DFT results

Q: What does DFT (r2SCAN) give for Co2HfAl (Fm-3m)?
A: The states at the Fermi level is 0.23 per eV per atom.

Task: estimate the vdW-DF2 result for LiI (P-3m1) (-1% axial strain in the [1-100] direction).
Answer: volume 34.5 Å³/atom
Measurements on unstrained LiI (Fm-3m) find a volume of 27.00 Å³/atom (diffraction).

Task: estimate the DFT (r2SCAN) result for MnCo3Ga4 (P4/mmm).
Answer: states at the Fermi level 0.36 per eV per atom

Task: estimate the DFT (r2SCAN) result for Cu3Ge (I4/mmm).
Answer: mean Bader basin volume (Cu) 11.5 Å³ and mean Bader basin volume (Ge) 14.9 Å³

Task: estimate the DFT (r2SCAN) result for SrLaZn10 (Pmmm).
Answer: plasma frequency 4.65 eV, rms Fermi velocity 6.68 ×10⁵ m/s, resistivity times mean free path 16.5 ×10⁻¹⁶ Ω m², lowest plasma frequency 3.89 eV, highest plasma frequency 5.55 eV and resistivity times mean free path along best axis 12.6 ×10⁻¹⁶ Ω m²

Task: estimate the BEEF-vdW result for a (10-10) surface slab of Mg2Ir3Sb (thickness t ≈ 8 Å (ordered-cell indices), Cd substitution at the outermost Mg sites).
Answer: work function 4.76 eV

Q: What does r²SCAN+rVV10 with HSE06 band edges give for FeCo(110) [Pm-3m] deposited on YSF(0001) [P6_3/mmc] (remark: this method failed a lab check: a barrier's change between two metals on one substrate)?
A: The electron barrier is 1.31 eV and the hole barrier is 2.22 eV.

Q: What does r²SCAN and r²SCAN+rVV10 give for MgCdTe2 (Amm2)?
A: The highest polar longitudinal frequency is 278 cm-1.

Q: What does hybrid DFT (HSE06) give for substitutional carbon on the oxygen site in Lu3B5O12 (Pmna) (Wyckoff position 4g (0.25, 0.66, 0.25)) (remark: further charges may be stable)?
A: The transition level above valence band (+4/+2) is 1.85 eV, the transition level below conduction band (+4/+2) is 5.32 eV, the transition level above valence band (+2/+1) is 2.07 eV, the transition level below conduction band (+2/+1) is 5.10 eV, the transition level above valence band (+1/0) is 2.57 eV and the transition level below conduction band (+1/0) is 4.60 eV.

Q: What does hybrid DFT (HSE06) give for B8 AlP?
A: The calculated band gap is 0.00 eV.
As measured, AlP (zincblende, F-43m) has a band gap of 2.45 eV (298 K, indirect).

Q: What does DFT (r2SCAN) give for LaNdCu2O2S2 (P4mm) (remark: 4f levels left out)?
A: The energy above hull is 5 meV/atom and the density is 6.33 g/cm³.

Task: estimate the DFT (r2SCAN) result for a neutral iron-site vacancy in CsCl-type FeSi (under iron-rich conditions).
Answer: defect formation energy 0.53 eV

Q: What does DFT (r2SCAN) give for BaCoAl4 (Pmma) (remark: metallic, and in good metals electrons carry most of the heat)?
A: The bulk over shear modulus is 1.36, the longitudinal sound speed is 5.30 km/s, the transverse sound speed is 3.23 km/s, the mean sound speed is 3.57 km/s, the Debye temperature is 388 K and the minimum lattice thermal conductivity is 0.87 W/(m K).

Task: estimate the HSE12s result for In3NPAs (Cm).
Answer: calculated band gap 0.00 eV

Q: What does DFT (r2SCAN) give for VAl5 (P6322)?
A: The resistivity times mean free path along worst axis is 28.4 ×10⁻¹⁶ Ω m².

Q: What does r²SCAN+rVV10 with HSE06 band edges give for PbClF(001) [P4/nmm] grown on Te(10-10) [P3_121]?
A: The valence offset (film less substrate) is -3.25 eV and the conduction offset (film less substrate) is 0.622 eV.